formula; symmetry; case; theory; result; experiment
dolomite-type SrB2SnO6; -; -; PBEsol; "elastic tensor component C33 119.8 GPa; elastic tensor component C44 41.58 GPa; Poisson's ratio from the Hill-averaged bulk and shear moduli 0.309; longitudinal wave velocity of the polycrystalline aggregate 6.327 km s⁻¹; isotropic aggregate V_S 3.328 km s⁻¹; Debye temperature (elastic) 485.0 K"; -
copper dialuminide; P-3m1, #164; -; PBEsol; "elastic tensor component C33 194.9 GPa; elastic tensor component C44 81.37 GPa; Poisson's ratio from the Hill-averaged bulk and shear moduli 0.267; longitudinal wave velocity of the polycrystalline aggregate 6.298 km s⁻¹; isotropic aggregate V_S 3.549 km s⁻¹; Debye temperature (elastic) 483.8 K"; CuAl2 (I4/mcm): Poisson's ratio 0.34 (4.2 K, ultrasonic pulse-echo), Debye temperature 402 K (single crystal, from elastic constants, pulse-echo-overlap elastic constants at 4.2 K)
BeMg3; P63/mmc, #194; -; PBEsol; "elastic tensor component C33 98.82 GPa; elastic tensor component C44 23.39 GPa; highest zone-center phonon frequency of the computed cell 321.9 cm⁻¹; Poisson's ratio from the Hill-averaged bulk and shear moduli 0.276; longitudinal wave velocity of the polycrystalline aggregate 6.663 km s⁻¹; isotropic aggregate V_S 3.705 km s⁻¹"; -
Cu2PtNi; I4/mmm, #139; -; PBEsol; "elastic tensor component C33 258.5 GPa; elastic tensor component C44 93.80 GPa; intraband plasma frequency ω_p (isotropic average) 5.901 eV; ω_p (basal plane) 6.216 eV; ω_p ∥ c 5.214 eV; ⟨ρλ⟩ (orientational average) 6.822 10⁻¹⁶ Ω m²"; -
Sc2InN3; I4/mmm; +1.2% uniaxial strain along [001]; PBEsol; "elastic tensor component C33 297.0 GPa; elastic tensor component C44 135.4 GPa; strain energy 1.300 meV per atom; axial stress under uniaxial loading (tensile positive) 3.098 GPa; Poisson's ratio from the Hill-averaged bulk and shear moduli 0.225; longitudinal wave velocity of the polycrystalline aggregate 7.929 km s⁻¹"; -
ordered Ta0.5Nb0.5P; P4/mmm, #123; -; PBEsol; "elastic tensor component C33 473.4 GPa; elastic tensor component C44 44.83 GPa; Poisson's ratio from the Hill-averaged bulk and shear moduli 0.302; longitudinal wave velocity of the polycrystalline aggregate 5.916 km s⁻¹; isotropic aggregate V_S 3.151 km s⁻¹; Debye temperature (elastic) 417.7 K"; -
cristobalite-type BAsO4; I-4; -; PBEsol; "elastic tensor component C33 106.2 GPa; elastic tensor component C44 49.06 GPa; Poisson's ratio from the Hill-averaged bulk and shear moduli 0.188; longitudinal wave velocity of the polycrystalline aggregate 5.468 km s⁻¹; isotropic aggregate V_S 3.388 km s⁻¹; Debye temperature (elastic) 491.2 K"; -
NbTaTi2C4; P4/mmm, #123; -; PBEsol; "elastic tensor component C33 682.6 GPa; elastic tensor component C44 191.7 GPa; Poisson's ratio from the Hill-averaged bulk and shear moduli 0.205; longitudinal wave velocity of the polycrystalline aggregate 8.508 km s⁻¹; isotropic aggregate V_S 5.183 km s⁻¹; Debye temperature (elastic) 778.9 K"; -
CdKP; P4/nmm, #129; -; PBEsol; "elastic tensor component C33 48.35 GPa; elastic tensor component C44 14.91 GPa; Poisson's ratio from the Hill-averaged bulk and shear moduli 0.254; longitudinal wave velocity of the polycrystalline aggregate 3.834 km s⁻¹; isotropic aggregate V_S 2.203 km s⁻¹; Debye temperature (elastic) 249.0 K"; -
Al2GaN3; P3m1, #156; -2% isotropic strain within the (0001) plane; PBEsol; "elastic tensor component C33 463.7 GPa; elastic tensor component C44 92.31 GPa; strain energy 13.90 meV per atom; mean in-plane stress σ_∥ (positive = tensile) -10.21 GPa; Poisson's ratio from the Hill-averaged bulk and shear moduli 0.283; longitudinal wave velocity of the polycrystalline aggregate 9.261 km s⁻¹"; -
PtCuIrRu; P4mm, #99; -; r2SCAN; "elastic tensor component C33 350.9 GPa; elastic tensor component C44 145.8 GPa; intraband plasma frequency ω_p (isotropic average) 5.928 eV; ω_p (basal plane) 6.299 eV; ω_p ∥ c 5.104 eV; ⟨ρλ⟩ (orientational average) 8.014 10⁻¹⁶ Ω m²"; -